Calculated properties

## Zr2MnZn in P4/mmm, no. 123
DFT-r2SCAN results
energy above the convex hull: 72 meV atom⁻¹
cohesive energy (E_coh): 4.17 eV per atom
DOS at the Fermi level: 0.74 per eV per atom
unrenormalized Sommerfeld coefficient γ_0: 7.00 mJ/(mol K²)
crystal density: 6.75 g cm⁻³

## LaNi9Si4 in I4/mcm, no. 140
DFT-r2SCAN results
energy above the convex hull: 2 meV atom⁻¹
cohesive energy (E_coh): 5.18 eV per atom
DOS at the Fermi level: 0.68 per eV per atom
unrenormalized Sommerfeld coefficient γ_0: 22.3 mJ/(mol K²)
crystal density: 7.50 g cm⁻³
measured: Sommerfeld coefficient = 33 mJ/(mol K²) (at low temperatures, from the specific heat)

## Ce4O4S3 in Pbam
DFT-r2SCAN results
energy above the convex hull: 0.0 meV atom⁻¹
cohesive energy (E_coh): 6.47 eV per atom
DOS at the Fermi level: 1.19 per eV per atom
unrenormalized Sommerfeld coefficient γ_0: 30.7 mJ/(mol K²)
crystal density: 5.99 g cm⁻³

## SrCo4B4 in P42/n, no. 86
DFT-r2SCAN results
energy above the convex hull: 38 meV atom⁻¹
cohesive energy (E_coh): 5.30 eV per atom
DOS at the Fermi level: 0.32 per eV per atom
unrenormalized Sommerfeld coefficient γ_0: 6.84 mJ/(mol K²)
crystal density: 6.45 g cm⁻³